DFT results

1. Ta₃Te₂Se₄ (P-6m2): r2SCAN+rVV10 net moment 0.26 μB per atom
2. a-(Nb₂O₅)₀.₂₁₂(TiO₂)₀.₀₈₅(TeO₂)₀.₇₀₃: r2SCAN+rVV10 (remark: a learned potential made the glass) density 5.15 g/cm³
3. Pt₂PdMgO₆ (Cmmm), native Mg interstitial: r2SCAN with HSE06 band edges (remark: further charges may be stable) unpaired electrons (charge +2) 0.00, unpaired electrons (charge +1) 1
4. GaHgF₅ (Immm): HSE06 calculated band gap 4.01 eV
5. Ni₂Co (C2/m): r2SCAN magnetisation 1.21 T, spin polarisation at Fermi level -72 %
6. Ag₃Y₂La₃ (Immm): r2SCAN elastic constant (C11) 68.8 GPa, elastic constant (C12) 38.9 GPa, elastic constant (C13) 40.9 GPa, elastic constant (C22) 76.5 GPa, elastic constant (C23) 28.4 GPa, elastic constant (C33) 80.2 GPa
7. Ta₂Ca₄O₉ (P2₁/c): r2SCAN bulk over shear modulus 1.83, longitudinal sound speed 6.49 km/s, transverse sound speed 3.64 km/s, mean sound speed 4.06 km/s, Debye temperature 517 K, minimum lattice thermal conductivity 1.4 W/(m K)
8. (10-11)-oriented rhombohedral Ni₇La₂ surface, outermost layer La, subsurface Ni, La and Ni: r2SCAN work function 2.82 eV
9. cubic Cu₃B₇O₁₃Cl boracite: r2SCAN energy of formation -2.10 eV per atom
10. Imma BaPbO₃(001)/F-43m InP(110) interface: r2SCAN+rVV10 with HSE06 band edges valence offset (film less substrate) -0.676 eV, conduction offset (film less substrate) -1.54 eV
11. MnCoRhGa (F-43m): r2SCAN largest atomic moment 3.67 μB, magnetisation 0.00 T, size of the spin polarisation at Fermi level 0.00 %, lead of parallel spins over the best other order -4 meV per magnetic atom [experiment: MnCoRhGa (alloy, Fm-3m): saturation moment per atom = 0.8475 μB (5 K, SQUID magnetometry)]
12. GaHf₄N₂ (Cmcm): r2SCAN permittivity at 633 nm (ε1) 0.17, permittivity at 633 nm (ε2) 18